crystal, symmetry, case, observed, functional, mean atomic volume [Å3/atom]
TeY2, Pnma, -, -, r2SCAN+rVV10, 28.7
MnGa2I2Br6, C2/m, -, -, r2SCAN+U+rVV10, 33.6
GeSb2Se4, R-3m, at 0.5 GPa, -, r2SCAN+rVV10, 25.4
Mn2O9Sr3W, P-3m1, -, -, r2SCAN meta-GGA, 12.2
Ag4In3Ni, P2/m, +3% biaxial strain in the (100) plane, -, PET-OMat-S (machine-learned potential), 19.7
chalcopyrite-type N2NaP, -, -, volume 10.78 Å³/atom (diffraction), PET-OMat-S (machine-learned potential), 11.0
fcc hafnium, -, -, Hf (P63/mmc): volume 22.35 Å³/atom (diffraction), BEEF-vdW, 22.5
PtWZr6, I4/mmm, -0.8% uniaxial strain along [110], -, HSE06 hybrid DFT, 20.6
Na2MnAlH6, Fm-3m, -, -, r2SCAN meta-GGA, 8.4
Zr2FeSi2, C2/m, -0.5% uniaxial strain along [001], -, HSE06 hybrid DFT, 15.8
AsCHf2, P63/mmc, -, -, vdW-DF-cx, 15.6
ordered K1.5Rb1.5H2Br, C2, -, -, r2SCAN+D4+SOC, 30.1